First-principles data

* LuHS (P4/nmm): r2SCAN+D4 minimum VB1–VB2 splitting over states near the VBM 0.63 eV, smallest principal effective mass of holes 0.35 m0, mh* along the heaviest direction 2.26 m0, energy separation to the next band at the valence band maximum 0.72 eV
* 2H-MoSe2: r2SCAN+D4 minimum VB1–VB2 splitting over states near the VBM 0.33 eV, smallest principal effective mass of holes 0.89 m0, mh* along the heaviest direction 1.07 m0, energy separation to the next band at the valence band maximum 0.96 eV, mean in-plane effective mass of holes mh* 0.89 m0 [measured: MoSe2 (P63/mmc): hole mass = 0.6 m_e (monolayer, 80 K, micro-ARPES)]